Calculated properties

(100)-oriented Fe2YBSi surface (space group I4mm, tetragonal), 3.7 Å thick film; PBEsol; calculated band gap: 0.00 eV
(10-10)-oriented ZnAg2La surface (space group R-3m, rhombohedral), 7.9 Å thick film; optB88-vdW; calculated band gap: 0.00 eV
Ga2Au2CaSr (space group P-3m1, trigonal), uniaxially strained by -3% along [0001]; r²SCAN; calculated band gap: 0.00 eV
BiSb3P4O4 (space group P1, triclinic); HSE06+D3(BJ); calculated band gap: 0.98 eV
La4PSe3 (space group I4/mmm, tetragonal), under biaxial strain of +1.5% in the (001) plane; HSE06; calculated band gap: 0.00 eV
PdAgTeO6 (space group P-31c, trigonal); r²SCAN; calculated band gap: 0.00 eV
Rh12NbHf3 (space group Im-3m, cubic), external pressure of 2 GPa; r²SCAN; calculated band gap: 0.00 eV
WTaRbO6 (space group Ima2, orthorhombic); HSE06; calculated band gap: 4.71 eV [experimental value: WTaRbO6 (Fd-3m): band gap = 3.8 eV (powder)]
NaHoO2 (space group C2/m), P2/m order with 50% unlike pairs; HSEsol; calculated band gap: 5.18 eV
U2CeK3Te6 (space group C2/m, monoclinic); r2SCAN+rVV10; calculated band gap: 0.55 eV
Li2MgSiSe4 (space group Pmn21); HSE06; calculated band gap: 3.49 eV
MnCo4Ba5O14 (space group P2_1, monoclinic); HSE06; calculated band gap: 1.81 eV
VMo2Se2Te4 (space group P3m1, trigonal), under biaxial strain of -1% in the (0001) plane; revTPSS; calculated band gap: 0.00 eV
Ca3SiO4Cl2 (space group P2_1/c, monoclinic); HSE06; calculated band gap: 6.08 eV
MoWTa2N4 (space group P3m1, trigonal); MS-PBEl; calculated band gap: 0.00 eV
Sr3Ba3As2N2 (space group P6_3/mmc, hexagonal); HSE06; calculated band gap: 1.48 eV
Nb3SbP6O24 (space group Pc, monoclinic); HSE06; calculated band gap: 2.91 eV
FeYTlCl6 (space group C2, monoclinic); HSE06; calculated band gap: 3.77 eV
Li8USe6 (space group R-3); HSE06; calculated band gap: 2.71 eV
CoSeI (space group Pmmn); HSE06; calculated band gap: 0.39 eV
Na6Lu8O18 (space group P2_1/c, monoclinic); r²SCAN; calculated band gap: 3.38 eV
Zn4Cd4S5Se3 (space group P3m1, trigonal), in the Mg4Zn4S5Se3 lattice; PBEsol; calculated band gap: 0.66 eV
ZrSiS (zirconium silicon sulfide) (space group P4/nmm, tetragonal); HSE06; calculated band gap: 0.00 eV [experimental value: band gap = 0 eV (tetragonal layered, metallic, no gap)]
AlZnAg (space group P2_1/m, monoclinic); r²SCAN; calculated band gap: 0.00 eV
Al3GaAsSb3 (space group P3m1, trigonal), uniaxially strained by +2.4% along [0001]; revM06; calculated band gap: 1.63 eV
zinc-blende magnesium selenide (space group F-43m, cubic); HSE03; calculated band gap: 3.44 eV [experimental value: band gap = 4.05 eV (zinc blende, 300 K)]
L12 AlPt3, uniaxially strained by -0.75% along [111]; HSE06; calculated band gap: 0.00 eV
C26H16 (space group P-1, triclinic), external pressure of 1.5 GPa; LDA; calculated band gap: 0.00 eV [experimental value: C26H16 (P-1) at ambient pressure: optical gap = 1.4 eV (lowest singlet exciton)]
LaNaSiO4 (space group Pnma, orthorhombic); HSE06; calculated band gap: 6.06 eV
Ba0.762Pb0.238TiO3 (space group P4mm), random alloy; HSE06; calculated band gap: 3.51 eV
SrZnO2 (strontium zinc oxide) (space group P3m1, trigonal); DD-r2SCANH with spin-orbit coupling; calculated band gap: 4.40 eV [experimental value: SrZnO2 (Pnma): band gap = 3.95 eV (nanostructure, optical absorption edge)]
InRh5Sc2B2 (space group P4/mbm, tetragonal); r²SCAN; calculated band gap: 0.00 eV